Calculated properties

## LiMgRhSn (space group F-43m)
DFT (PBEsol) results
bulk modulus K: 98 GPa

## delafossite CuAlO2 (space group R-3m)
r2SCAN meta-GGA results
remark: doubtful
directionally averaged hole effective mass (harmonic mean): 1.935 m_e
experimental value: hole mass = 0.6 m_e (delafossite 3R, single crystal, in the basal plane, 300 K, ARPES)

## hexagonal YRh₃Ga₂ (space group P6/mmm, #191)
r2SCAN meta-GGA results
calculated density: 8.83 g/cm3
cohesive energy per atom: 5.19 eV atom⁻¹
DOS(EF): 0.51 per eV per atom

## tetragonal Dy₂MgSi₂ (space group P4/mbm, #127)
r2SCAN meta-GGA results
calculated density: 6.25 g/cm3
decomposition energy ΔEd (compound minus competing phases): -52 meV atom⁻¹
DOS(EF): 0.28 per eV per atom

## tetragonal TiVC₂ (space group P4/mmm, #123)
r2SCAN meta-GGA results
mean atomic volume: 9.5 A^3/atom

## tetragonal CsOsO₄ (space group I4₁/a, #88)
r2SCAN meta-GGA results
calculated density: 4.96 g/cm3
decomposition energy ΔEd (compound minus competing phases): -16 meV atom⁻¹
cohesive energy per atom: 4.76 eV atom⁻¹

## trigonal LuCu₂ScO₄ (space group P-3m1, #164), oxygen interstitial
r2SCAN meta-GGA results
O–host binding energy for a single guest atom: 0.98 eV
change in cell volume induced by one extra oxygen atom: -1.8 Å^3
M_tot(host cell + one O atom) − M_tot(host cell): 2 μ_B
magnitude of the volume change on inserting one O atom: 1.8 Å^3

## O3-NaScO₂
HSE06 hybrid DFT results
net magnetic moment μ: 0.00 μ_B/atom

## tetragonal BaCuSbF (space group P4/nmm, #129)
r2SCAN+rVV10 results
net magnetic moment μ: 0.00 μ_B/atom

## monoclinic NaBi(IO₃)₄ (space group Cc, #9)
HSE06 hybrid DFT results
computed min. direct gap: 4.50 eV

## CsLaO2 (space group P63/mmc)
r2SCAN meta-GGA results
E_f: -2.80 eV atom⁻¹

## cubic LiRu₂Si (space group Fm-3m, #225)
isotropic Eliashberg theory in PBEsol results
superconducting Tc within the isotropic approximation to Eliashberg theory: 4.4 K

## rhombohedral Li₅Ru₂Al₄ (space group R-3m, #166)
r2SCAN meta-GGA results
highest Γ-point phonon frequency without LO–TO splitting: 499 cm-1
wavenumber of the softest optical phonon: 85 cm-1
root mean square phonon frequency ω_rms: 303 cm-1

## tetragonal PbCl₂ (space group P4/nmm, #129)
r2SCAN meta-GGA results
E_f: -1.33 eV atom⁻¹
experimental value: PbCl2 (PbCl2 type): formation enthalpy = -85.9 kcal/mol, or -1.24 eV/atom (298 K)

## sapphire (Al₂O₃), no spin
r2SCAN meta-GGA results
calculated density: 3.99 g/cm3
cohesive energy per atom: 6.45 eV atom⁻¹
experimental value: Al2O3 (R-3c): density = 3.98 g/cm³ (ceramic, sintered); Al2O3 (corundum, R-3c): cohesive energy = 731 kcal/mol

## tetragonal LuTh₂H₆ (space group I4/mmm, #139)
PET-MAD, quasi-harmonic to first order (on a structure that the potential relaxed and DFT didn't) results
average linear thermal expansion coefficient at 300 K (machine-learning potential): 7.6 ×10⁻⁶ K⁻¹
average Grüneisen parameter at 300 K from a machine-learning potential: 1.11
linear thermal expansion coefficient along the a axis at 300 K from a machine-learning potential: 17.8 ×10⁻⁶ K⁻¹
MLIP-predicted axial thermal expansion coefficient αb at 300 K: 17.8 ×10⁻⁶ K⁻¹
MLIP-predicted c-axis CTE at 300 K: -12.9 ×10⁻⁶ K⁻¹